DFT results

According to r²SCAN, AgCuSbS4 (space group Imma) has an average volume of silver atoms by Bader partitioning of 21.0 Å^3, an average volume of copper atoms by Bader partitioning of 11.8 Å^3, an average volume of antimony atoms by Bader partitioning of 15.8 Å^3 and an average volume of sulfur atoms by Bader partitioning of 24.1 Å^3.

According to HSE, a complex of substitutional N on the O site and substitutional Si on the Al site in rhombohedral perovskite LaAlO<sub>3</sub> (remark: N_O–Si_Al(+5) may not be converged) has a total magnetization for charge state q = +5 of 1 Bohr magnetons.

At the r2SCAN with HSE06 band edges level, substitutional N on the O site in CaMgSi<sub>2</sub>O<sub>6</sub> diopside (frac. coords [0.15, 0.02, 0.0], Wyckoff symbol 8f) shows a 300 K emission peak width (FWHM) for capture of a CBM electron by the 0 charge state of 0.84 eV.

According to r²SCAN, Pd<sub>4</sub>AuHgAs (space group #123) has an average QTAIM charge of Pd of -0.04 e, an average QTAIM charge of Au of -0.22 e, an average QTAIM charge of Hg of 0.18 e and an average QTAIM charge of As of 0.20 e.

At the r2SCANh level, Ba2ZnTeO6 (space group Fm-3m) shows a theoretical E<sub>g</sub> of 2.58 eV. As measured, Ba2ZnTeO6 (12-layer polytype, R-3m) has a band gap of 3.52 eV (powder, UV-visible absorption).

According to r²SCAN, V<sub>5</sub>Cr<sub>6</sub>Al (space group #71) has a principal EFG component V<sub>zz</sub> at the Al site of -0.12 ×10²¹ V/m², an Al quadrupolar asymmetry parameter η<sub>Q</sub> of 1, an absolute value of the nuclear quadrupole coupling constant of aluminum of 0.421 MHz and a position of the highest-frequency peak in the aluminum NQR spectrum of 0.112 MHz.

At the r²SCAN level, NaAuS (space group #68) shows an E(VB) − E(VB−1) of 0.00 eV.

According to r²SCAN, the (310) surface plane of DyCu4Al8 (space group I4/mmm, No. 139) has a work function φ of 4.25 eV.

At the r2SCAN+rVV10 with HSE06 band edges level, a film of P4<sub>2</sub>/mnm FeGa<sub>3</sub>(111) on R-3m KErTe<sub>2</sub>(0001) (remark: 4f levels left out) shows a ΔE<sub>v</sub> (FeGa<sub>3</sub> relative to KErTe<sub>2</sub>) of 0.09 eV and a ΔE<sub>c</sub> (FeGa<sub>3</sub> relative to KErTe<sub>2</sub>) of -0.63 eV.

According to r²SCAN, a (112) slab of Ba<sub>2</sub>AgTeO<sub>6</sub> (space group #87) (outermost layer O, subsurface O and O) has an average surface stress (f<sub>xx</sub> + f<sub>yy</sub>)/2 (positive in tension) of 0.5 N/m.

According to r²SCAN, IrGe2 (space group I4/mcm) has an imaginary part of the dielectric constant due to interband transitions at 3 eV of 13 and an imaginary part of the dielectric constant due to interband transitions at 5 eV of 17.

According to optB86b-vdW, In<sub>2</sub>GeSe<sub>4</sub> (space group #12) has a magnetization M of 0.00 μ_B/atom.

According to r²SCAN, MnPdNi<sub>4</sub> (space group #216) (remark: doubtful) has a bulk modulus B of 181 GPa.

At the r²SCAN level, AlRhZrO<sub>5</sub> (space group #55) shows a calculated density of 6.05 g/cm^3, an energy relative to competing phases of 188 meV per atom and a cohesive energy (E<sub>coh</sub>) of 6.16 eV per atom.

At the HSE level, Ta<sub>2</sub>Ni<sub>3</sub>S<sub>8</sub> (space group #55) shows a theoretical E<sub>g</sub> of 1.09 eV.

At the r2SCAN+U+rVV10 level, C<sub>3</sub>H<sub>8</sub>MnN<sub>2</sub>O<sub>6</sub> (space group #33) shows an average on-site plus induced spin moment μ<sub>s</sub> per Mn of 5 Bohr magnetons.

At the GGA-PBEsol level, Cs<sub>2</sub>SnCl<sub>5</sub>I (space group #107) (fixed Cs<sub>2</sub>GeCl<sub>5</sub>I cell) shows a softest optical mode frequency at q = 0 (negative if unstable) of 32.36 1/cm, an average high-frequency dielectric constant of 3.464 and a n<sub>avg</sub> (long-wavelength limit, mean over directions) of 1.861.

At the r²SCAN level, V<sub>2</sub>GaC MAX phase shows a resistivity ρ at 300 K of 22.0 μΩ cm.

At the r2SCAN+rVV10 shifted to the HSE06 gap level, C<sub>12</sub>H<sub>15</sub>Br<sub>3</sub> (space group #2) shows a direct-transition absorption onset at α = 1 × 10⁴ cm⁻¹ of 4.17 eV, a theoretical absorption onset energy minus bandgap of 0.15 eV, a direct-transition absorption onset at α = 10 × 10⁴ cm⁻¹ of 4.31 eV, a direct-transition absorption coefficient α(589 nm) of 0.00 per μm and a η<sub>max</sub> of an ideal 0.5 μm thick solar cell (direct transitions only) of 0.0 %.

According to r²SCAN, PtSnO<sub>4</sub> (space group #10) has an atomic volume of 11.5 Å3/atom.

According to HSE, Cl on O's site in scheelite-type SrMoO4 (space group I41/a) has an E(+/0) - E<sub>VBM</sub> of 3.33 eV and an E<sub>CBM</sub> - E(+/0) of 1.91 eV.

According to r²SCAN, Ca<sub>2</sub>CuZn<sub>4</sub>Ga<sub>3</sub> (space group #115) has an absolute value of the nuclear quadrupole coupling constant of copper of 3.42 MHz and a position of the highest-frequency peak in the copper NQR spectrum of 1.71 MHz.

According to r²SCAN, Y<sub>2</sub>MnZnC (space group #123) has a bulk modulus B of 88 GPa.

According to rMS-RPBEl, CaPtBN (space group #129) (remark: doubtful: it includes the strain energy of another functional's geometry) has a ΔE<sub>f</sub> of -0.94 eV per atom.

At the r2SCAN+rVV10 level, Te<sub>2</sub>SO<sub>7</sub> (space group #31) shows a Te 5s orbital occupancy per atom of 1.5, a Te 5s-band center vs. VBM (occupied states) of -8.25 eV, a Te 5p orbital occupancy per atom of 1.8, a Te 5p-band center vs. VBM (occupied states) of -4.91 eV, a S 3p orbital occupancy per atom of 1.2 and a S 3p-band center vs. VBM (occupied states) of -6.37 eV.

According to r²SCAN, Ce<sub>2</sub>Zn<sub>5</sub>Sn (space group #63) has an imaginary part of the dielectric constant due to interband transitions at 0.5 eV of 60, an imaginary part of the dielectric constant due to interband transitions at 0.75 eV of 41, an imaginary part of the dielectric constant due to interband transitions at 1 eV of 31, an imaginary part of the dielectric constant due to interband transitions at 1.25 eV of 27, an imaginary part of the dielectric constant due to interband transitions at 1.5 eV of 28 and an imaginary part of the dielectric constant due to interband transitions at 2 eV of 19.

According to r²SCAN, Y<sub>6</sub>CSe<sub>3</sub>S<sub>2</sub> (space group #12) has a principal EFG component V<sub>zz</sub> at the C site of 0.08 ×10²¹ V/m², a C quadrupolar asymmetry parameter η<sub>Q</sub> of 0.43, a principal EFG component V<sub>zz</sub> at the S site of -0.76 ×10²¹ V/m², a S quadrupolar asymmetry parameter η<sub>Q</sub> of 0.06, an absolute value of the nuclear quadrupole coupling constant of sulfur of 1.28 MHz and a position of the highest-frequency peak in the sulfur NQR spectrum of 0.640 MHz.

At the r²SCAN level, CaCoC<sub>2</sub> (space group #38) shows a ΔE<sub>f</sub> of -0.12 eV per atom.

At the r2SCAN+rVV10 level, Fd-3m MgAl<sub>2</sub>O<sub>4</sub>(111) grown on Pnnm OsSb<sub>2</sub>(010) shows a work per unit area to separate the interface into two free surfaces of 1.46 J/m², a shortest nearest-neighbour distance across the interface of 2.18 angstrom and an interface dipole Δ of -3.14 eV.

According to r²SCAN, TlIn<sub>3</sub>S<sub>5</sub> (space group #12) has a highest phonon frequency ω<sub>max</sub> of 347 1/cm, a maximum ω<sub>LO</sub>(Γ) of 347 1/cm, an average phonon frequency ⟨ω⟩ of 168 1/cm, a Debye temperature from the mean lattice vibrational frequency of 322 K, a largest phonon band gap of 0 1/cm and a vibrational energy at 0 K of 31.2 meV per atom.

At the GGA-PBEsol level, C40 TaGe<sub>2</sub> shows an atomic volume of 15.8 Å3/atom. As measured, it has a volume of 15.79 Å³/atom (diffraction).

According to HSE, ZrRuRhZn (space group #47) has a softest optical mode frequency at q = 0 (negative if unstable) of 130.6 1/cm.